Simulation summary

With DFT-r2SCAN, we obtain for Rh3BaAs2 [C2/m, No. 12] a partial DOS of Ba 5d states at EF per eV and Ba atom of 0.45, a partial DOS of Rh 4d states at EF per eV and Rh atom of 0.63, a partial DOS of As 4s states at EF per eV and As atom of 0.022 and a partial DOS of As 4p states at EF per eV and As atom of 0.38.
With r2SCAN+rVV10, we obtain for zircon-type tantalum borate (partner: Ag(001), face: (1 0 0)) a Wad on Ag(001) (r²SCAN+rVV10) of 0.81 J m⁻².
Calculations on NaPb2LaS4 [I4/mmm] with r2SCAN+rVV10 yield a Na-projected ⟨ωph⟩ of 142 cm-1, a Pb-projected ⟨ωph⟩ of 64 cm-1, a La-projected ⟨ωph⟩ of 105 cm-1 and a S-projected ⟨ωph⟩ of 180 cm-1.
Calculations on V3Ir/InGaAs2 (110) with r2SCAN with HSE06 band edges (remark: this method failed its lab check) yield a φBn of -0.06 eV and a φBp of 0.58 eV.
Calculations on YPt5Te [P4/mmm] with DFT-HSE06 yield a volume per atom of 18.2 Å³ per atom.
Experiment gives CaAl2O4 (P21/c) a volume of 12.76 Å³/atom (diffraction). With r2SCAN+rVV10, we obtain for monocalcium aluminate [P2_1/m, No. 11] a volume per atom of 10.3 Å³ per atom.
With r2SCAN+rVV10, we obtain for BiLa3N [P6_3/mmc, No. 194] a L* of 62, a CIE 1976 a* coordinate of 1, a color parameter b* of -4 and a metric chroma C*ab of 4.
Calculations on the inner-shell 2p electrons of V atoms in VMgO3 [Cmcm, No. 63] (reference: vanadium, in space group 229) with DFT-r2SCAN yield a core-level shift in the initial-state approximation of 1.20 eV.
With r2SCAN with HSE06 band edges, we obtain for a C atom occupying an O lattice site in corundum (aluminium oxide) (remark: further charges may be stable) an E_CBM - E(−1/0) of 4.50 eV, an E(−2/−1) - E_VBM of 5.86 eV and an E_CBM - E(−2/−1) of 2.24 eV.
Calculations on Pr4Na5Ge4O16F [I-4, No. 82] with DFT-HSE06 (remark: 4f levels left out) yield a computed lowest direct bandgap of 5.57 eV.
With r2SCAN+U, we obtain for PuK3Br6 [R-3, No. 148] an energy above hull (E_hull) of 23 meV per atom and a ρ of 3.44 g/cm³.
With DFT-r2SCAN, we obtain for PdHf3Sb7 [Pnma, No. 62] a density of states at the Fermi level of 0.29 per eV per atom.